First-principles data

r²SCAN predicts that ordered Mg0.25Zn0.75O (Pm-3m) has a theoretical VBM–CBM gap of 1.88 eV. When Mg0.25Zn0.75O (alloy, P63mc) is measured, the band gap is 3.83 eV (film, optical absorption). DD-RSH-CAM gives K2Ti4O9 (C2/m) (+1.2% uniaxial strain along [010]) a theoretical VBM–CBM gap of 6.58 eV. In experiments on unstrained K2Ti4O9 (C2/m), the band gap is 3.54 eV (optical absorption edge).